First-principles data

1. Pt6 Sc1 Ta1 [P4/mmm]: r2SCAN meta-GGA unscreened free-carrier plasma energy ħω_p 2.10 eV, fraction of incident sunlight absorbed by an opaque specimen 43 %, daylight transmittance of a 10 nm film 11 %, width of the energy range where the principal components of Re ε differ in sign 0.00 eV, interband ε2 averaged over 800–2500 nm 22
2. Lu2Sn2O7 [Fd-3m], self-trapped hole: r2SCAN meta-GGA stabilisation energy of the self-trapped state 0.39 eV
3. Au2 Cu1 Ge1 Se4 [I-4]: r2SCAN meta-GGA ρλ product along the least favorable axis 31.1 ×10⁻¹⁶ Ω m²
4. wurtzite InN [P63mc]: optB88-vdW elastic constant C33 211 GPa, elastic constant C44 46.1 GPa, elastic constant C66 52.7 GPa [experimental value: InN (P63mc): C33 265 GPa (film, grazing-incidence inelastic x-ray scattering), C44 55 GPa (film, grazing-incidence inelastic x-ray scattering), C66 58 GPa (film, grazing-incidence inelastic x-ray scattering)]
5. orthorhombic MgGeN2 [Pna2_1], Mg-site Fe (FeMg): HSE06 hybrid DFT charge-state transition level (0/+) referenced to the VBM 1.88 eV, donor ionization energy (0/+) 2.26 eV
6. cubic diamond (C), Cr at an interstitial site (Cr_i): r²SCAN with HSE06 band edges charge-state transition level (2−/−) under the CBM 0.06 eV
7. Ag2 Al1 Sc1 Te4 [I-4], calculated at 300 K: r²SCAN+rVV10 κ_lat 0.65 W m-1 K-1, isotopically pure lattice thermal conductivity 0.65 W m-1 K-1, κ_lat (grain size 100 nm) 0.49 W m-1 K-1, lattice heat diffusivity 0.52 mm²/s, heat capacity at constant volume (Cv) 1.24 MJ/(m³ K), anharmonic phonon line width in % of frequency (heat-capacity-weighted average) 5.0
8. Si4 Ta3 Tm2 [P2_1/c]: r2SCAN meta-GGA volume 17.4 Å³ per atom
9. Ga1 Hf1 Ni1 Pt1 [F-43m]: GGA-PBEsol (remark: without LO-TO splitting) highest Γ-point phonon frequency 163 cm^-1
10. Ge1 Mn1 O4(100) surface [Cmmm], outermost layer O, subsurface MnGeO2: r²SCAN+U shift of the outer O atoms toward the vacuum, relative to the slab midplane 0.03 Å
11. Al3 Pd1 Sc2 [R-3m]: r2SCAN meta-GGA lowest optical-branch frequency at the BZ center (negative for an imaginary mode) 127.7 cm^-1
12. Ba2Mo3O10 [C2/m]: r²SCAN+U average phonon frequency of the Ba atoms 89 cm^-1, average phonon frequency of the Mo atoms 253 cm^-1, average phonon frequency of the O atoms 423 cm^-1
13. Ca1 Pd2 Zr1 [P4/mmm]: PET-OMat-S (machine-learned potential) lowest optical-branch frequency at the BZ center (negative for an imaginary mode) 85.77 cm^-1
14. BPS4 [I222], holes: r²SCAN + SOC maximum S²σ/τ at 300 K 14 ×10¹⁰ W/(m K² s), maximum S²σ/τ at 600 K 29 ×10¹⁰ W/(m K² s), maximum S²σ/τ at 900 K 40 ×10¹⁰ W/(m K² s)
15. Au1 Pt1 Sr3 [Cmmm]: r2SCAN meta-GGA mean Bader charge on strontium atoms 1.26 e, mean Bader charge on platinum atoms -2.07 e, mean Bader charge on gold atoms -1.71 e
16. Cs2 Np1 O4 [I4/mmm]: r²SCAN+U magnitude of the Np spin magnetic moment with spin-orbit coupling 0.90 μ_B
17. Fe1 Ni4 Y1 [P-6m2]: r2SCAN meta-GGA ρλ product along the least favorable axis 15.3 ×10⁻¹⁶ Ω m², charge-current spin polarization Pj 43 %
18. In3 Pd2 [P-3m1], under uniaxial strain of +2.4% in the [0001] direction, other dimensions fixed: MACE-MPA-0 (machine-learned potential) lowest optical-branch frequency at the BZ center (negative for an imaginary mode) 76.17 cm^-1
19. ReMo3SSe7 [Pm]: rev-vdW-DF2 volume 20.1 Å³ per atom
20. LiSr2(CN2)Br3 [Fd-3m], Br vacancy, in the growth that favours it most: r²SCAN with HSE06 band edges formation energy in the +1 charge state with the Fermi level at the valence band maximum -3.21 eV, formation energy in the 0 charge state with the Fermi level at the valence band maximum 0.81 eV, formation energy in the -1 charge state with the Fermi level at the valence band maximum 5.36 eV
21. amorphous As39Sb16Ge8Te37: r²SCAN+rVV10 (remark: a learned potential made the glass; this method failed its lab check; its conductivities tend to be low) Allen-Feldman thermal conductivity at 300 K 0.150 W m-1 K-1, thermal diffusivity coefficient at 300 K 0.114 mm²/s
22. orthorhombic P(010) with an orthorhombic V2MoO8(010) overlayer: r²SCAN+rVV10 d_min (film–substrate) 1.50 Å
23. NaIn3P2Te2 [P-4m2]: HISS+SOC CBM effective mass 0.14 m0
24. N1 Sb1 Sc2 [P6_3/mmc]: r2SCAN meta-GGA net spin moment 0.00 μB per atom
25. CaVOS2 [C2/m]: r2SCAN meta-GGA formation energy relative to the convex hull 79 meV/atom, crystal binding energy relative to isolated atoms 5.12 eV atom⁻¹, density ρ 3.51 g/cm³
26. Ba1 O6 Ta2 [P-31m], Ta-site Fe (FeTa): HSE06 hybrid DFT charge-state transition level (3−/2−) referenced to the VBM 5.10 eV, charge-state transition level (3−/2−) under the CBM 0.83 eV
27. Mo1 Pd1 Rh1 [I4mm]: r2SCAN meta-GGA volume 14.6 Å³ per atom
28. Ir2ZnAl [Pm-3m]: MACE-MPA-0 (machine-learned potential) bulk elastic modulus 231 GPa
29. Cl6 In1 K2 Pu1 [P2_1/c]: r²SCAN+rVV10 net spin moment 0.50 μB per atom
30. O8 Sr3 Ta2 [R-3m]: r2SCAN meta-GGA volume 15.7 Å³ per atom
31. Ca2 Rh1 Sn8 [P4/mmm]: r2SCAN meta-GGA reflectance at a wavelength of 450 nm 66 %, reflectance at a wavelength of 550 nm 73 %, reflectance at a wavelength of 633 nm 73 %, reflectance at a wavelength of 650 nm 73 %
32. Ba5V3O12Cl apatite: r2SCAN meta-GGA hole effective mass in the ab plane 24 m0, hole effective mass along c 8.9 m0